Computed values

DFT-HSE06 predicts that AgGe2TeSe2 (space group Cmc21) has a theoretical band gap of 0.00 eV.
DFT-r2SCAN gives Ti2Cr4Cu3Se12 (space group C2/c, monoclinic) a theoretical band gap of 0.00 eV.
DFT-HSE06 gives ThBrF3 (space group Pnma) a theoretical band gap of 5.10 eV.
DFT-HSE06 gives PdZrF6 (space group P-31c) a theoretical band gap of 4.36 eV.
DFT-HSE06 predicts that CaFeTiP3O12 (space group R3c, rhombohedral) has a theoretical band gap of 4.02 eV.
DFT-r2SCAN predicts that Sr2Pd3CuZn4 (space group P-4m2) has a theoretical band gap of 0.00 eV.
DFT-HSE06 predicts that AlCr4Te8 (space group F-43m) has a theoretical band gap of 0.00 eV.
rVV10 predicts that CaSr2BN3 (space group P4/mmm, tetragonal) has a theoretical band gap of 0.80 eV.
GW (G₀W₀@HSE06) gives GaY3O6 (space group Cmc21, orthorhombic) a theoretical band gap of 6.46 eV. As measured, it has a band gap of 5.49 eV (powder, UV-visible absorption).
DFT-PBEsol predicts that BiIn2Te (space group P4/mmm, tetragonal) has a theoretical band gap of 0.00 eV.
vdW-DF2 gives NiMgN (space group P4/mmm, tetragonal) a theoretical band gap of 0.00 eV.
DFT-HSE06 gives EuBa26Ge12O3 (space group I4/m, tetragonal) a theoretical band gap of 0.38 eV.
DFT-PBEsol predicts that CaGaAlS4 (space group Cmcm) has a theoretical band gap of 1.52 eV.
DFT-r2SCAN gives ScTiO (space group P4/nmm) a theoretical band gap of 0.00 eV.
DFT-HSE06 gives K2PO4 (space group P21/c, monoclinic) a theoretical band gap of 5.86 eV.
LAK gives the (010) surface of AgBi2S3Cl (space group P21/m) (7.9 Å film) a theoretical band gap of 1.29 eV.